Computed values

Bi1 Rb1 S4 Si1 (001) surface [P21/c, monoclinic], outermost layer Rb, subsurface S by r2SCAN+rVV10 -> scalar surface stress ½ Tr f (positive if tensile) 0.1 N/m
Ag1 In1 Np1 S4 [Imma, orthorhombic] by HSE06 hybrid DFT -> calculated lowest direct bandgap 2.16 eV
Cu2 S4 Si1 Sr1 [I-42m, tetragonal] by PBEsol+D3(BJ) -> lowest Γ-point phonon frequency excluding acoustic modes (imaginary reported as negative) 61.39 cm-1
Cr2CoAl3 [P4/mmm] by MACE-MPA-0 (machine-learned potential) (remark: not the ground state) -> compression modulus 120 GPa
Gd1 Pb3 [Pm-3m, cubic] by r2SCAN meta-GGA -> Gd 5d partial density of states at the Fermi level per eV per Gd atom 0.64, Gd 4f partial density of states at the Fermi level per eV per Gd atom 0.21, Pb 6s partial density of states at the Fermi level per eV per Pb atom 0.087, Pb 6p partial density of states at the Fermi level per eV per Pb atom 0.52
Cu7 Ni1 O28 Sr16 [P1, triclinic] by r2SCAN+U -> formation energy -2.23 eV/atom
O3 Sr1 Zr1 [Cmcm, orthorhombic] by r2SCAN meta-GGA (remark: has imaginary modes) -> high-frequency relative permittivity 4.24, refractive index 2.06, n_max − n_min 0.016, normal-incidence reflectivity from ε∞ 0.120, electronic polarizability 8.63 Å³ per formula unit, highest polar LO phonon frequency 725 cm-1
YTe2 [C2/m] by r2SCAN+rVV10 -> maximum ρλ over the transport axes 531 ×10⁻¹⁶ Ω m²
Cu2 La1 O2 Se2 Y1 [P4mm, tetragonal] by r2SCAN meta-GGA (remark: signs depend on the cell's orientation) -> electronic contribution to the Pockels coefficient r33 0.06 pm/V, electronic contribution to the Pockels coefficient r13 0.31 pm/V, electronic contribution to the Pockels coefficient r51 0.37 pm/V
Pd3 Pt12 Zn1 [P4/mmm, tetragonal] by r2SCAN meta-GGA -> compression modulus 246 GPa
Ni1 Ru4 V3 (100) surface [I4/mmm, tetragonal], 6.3 Å film by BEEF-vdW -> work function 5.00 eV
alpha-MoSi2 [I4/mmm] by RPBE -> elastic tensor component C33 481 GPa, elastic tensor component C44 190 GPa, elastic tensor component C66 183 GPa [experiment: C33 = 514.5 GPa, C44 = 204.2 GPa, C66 = 200 GPa (C11b, single crystal, 0 K values)]
Ti5MnIr6 [P2/m], (001) surface, 13.2 Å film by HISS (remark: not the ground state; doubtful: it includes the strain energy of another functional's geometry) -> surface energy 2.37 J/m2
Cs2CaInSb2 [Ibam] by r2SCAN+rVV10 -> absorption cross section per particle volume (C_abs/V) for a small sphere immersed in water, 400 to 700 nm 11 μm²/μm³, absorption cross section per particle volume (C_abs/V) for a small sphere immersed in water, 700 to 1350 nm 4.9 μm²/μm³
Zr2Si on Si(110), with segregated Mg by r2SCAN meta-GGA -> interfacial energy 0.68 J/m2
ordered Ba0.25Sr0.75Cu (0001) surface [P3m1, trigonal], outermost layer Sr, subsurface 2 Cu, Sr and Ba by r2SCAN+rVV10 -> work function 2.81 eV